First-principles data

At the r2SCAN with HSE06 band edges level, a dinickel silicide/beryllium telluride (110) Schottky contact (remark: this method failed a lab check: a barrier's change between two contacts on one III–V crystal; this method failed a lab check: a barrier's change between two nitrides or other such compounds on Si or Ge) shows an n-type barrier height of 1.73 eV and a p-type barrier height of 0.68 eV. According to HSE06, Na3Ca2AuO6 (space group C2/m) has a computed band gap E$_g$ of 3.28 eV. At the r2SCAN level, orthorhombic SnGeSi$_4$ (space group Imm2, orthorhombic) (external pressure of 0.5 GPa) shows a cell length a of 3.988 Å, a unit-cell parameter b of 3.994 Å, a lattice parameter c of 17.00 Å, a volumetric mass density of 3.725 g/cm³, an avg. NN distance r$_{NN}$ of 2.420 Å and a shortest bond length from Si to its first coordination sphere of 2.381 Å. According to r2SCAN with HSE06 band edges, H$_\text{i}$ in tetragonal Zn$_2$SnSiAs$_4$ (space group I$\bar{4}$, tetragonal) (at the allowed chemical potentials that minimize its formation energy) has a formation energy at the VBM for charge state +1 of 1.05 eV and a formation energy at the VBM for charge state -1 of 2.64 eV. At the r2SCAN level, orthorhombic BaNiSi$_2$ (space group Pmmn, orthorhombic) shows a volume-normalized absorption cross section of a small nanosphere in water (400–700 nm) of 15 μm²/μm³ and a volume-normalized absorption cross section of a small nanosphere in water (700–1350 nm) of 7.0 μm²/μm³. According to MACE-MPA-0 (machine-learned potential), TaNb4 (space group C2/m) has a B$_0$ of 172 GPa. At the r2SCAN level, cubic La$_2$CuIn (space group Fm$\bar{3}$m, cubic) shows an enthalpy of formation of -0.32 eV atom⁻¹. At the HSE06 level, LaBi2O4F (space group P4/mmm) shows an optical permittivity ε$_{opt}$ of 4.56, a refraction index of 2.13, a linear birefringence of 0.060, a sub-bandgap reflectance of 0.131 and an electronic contribution to the polarizability of 17.2 Å³ per formula unit. According to r2SCAN, Pt2GaCrO8 (space group Cmmm) has a vibrational free energy F$_{vib}$ at T = 50 K of 77 meV per atom, a vibrational free energy F$_{vib}$ at T = 100 K of 76 meV per atom, a vibrational free energy F$_{vib}$ at T = 200 K of 69 meV per atom, a vibrational free energy F$_{vib}$ at T = 298 K of 56 meV per atom, a vibrational free energy F$_{vib}$ at T = 600 K of -18 meV per atom and a vibrational free energy F$_{vib}$ at T = 1000 K of -170 meV per atom. According to PBEsol, wolframite-type InVO4 (space group P2/c) has a cell volume per atom of 10.9 A^3/atom. As measured, InVO4 (Cmcm) has a volume of 13.53 Å³/atom (diffraction). At the r2SCAN level, monoclinic Y$_4$AuTeS$_2$ (space group P2/m, monoclinic) shows a bandgap calculated with spin–orbit coupling (SOC) of 0.00 eV. According to r2SCAN, orthorhombic Ba$_2$Pd$_2$Si (space group Fdd2, orthorhombic) has a ⟨V$_{Bader}$⟩(Ba) of 27.4 Å³, a ⟨V$_{Bader}$⟩(Pd) of 25.2 Å³ and a ⟨V$_{Bader}$⟩(Si) of 24.4 Å³.